Calculated properties

Task: estimate the r2SCAN meta-GGA result for In3PTe3 (Pmn21).
Answer: clamped-ion permittivity ε_∞ computed with the r2SCAN functional 9.79

Q: What does r2SCAN meta-GGA give for K2NiF4-type strontium orthotitanate?
A: The clamped-ion permittivity ε_∞ computed with the r2SCAN functional is 4.55.
As measured, it has an electronic permittivity of 4.5 (powder, infrared reflectivity fit).

Q: What does r2SCAN meta-GGA give for Bi2GeO5 (Cmc21)?
A: The clamped-ion permittivity ε_∞ computed with the r2SCAN functional is 4.83.

Q: What does r2SCAN meta-GGA give for Si₃As₄ (P-43m)?
A: The clamped-ion permittivity ε_∞ computed with the r2SCAN functional is 13.39.

Task: estimate the r2SCAN meta-GGA result for scheelite strontium tungstate.
Answer: clamped-ion permittivity ε_∞ computed with the r2SCAN functional 3.34

Q: What does r2SCAN meta-GGA give for Ba2YNbO6 (Fm-3m)?
A: The clamped-ion permittivity ε_∞ computed with the r2SCAN functional is 4.43.

Task: estimate the r2SCAN meta-GGA result for Ge4Si5O18 (C2).
Answer: clamped-ion permittivity ε_∞ computed with the r2SCAN functional 2.60

Q: What does r2SCAN meta-GGA give for indium titanate (Pnma)?
A: The clamped-ion permittivity ε_∞ computed with the r2SCAN functional is 4.97.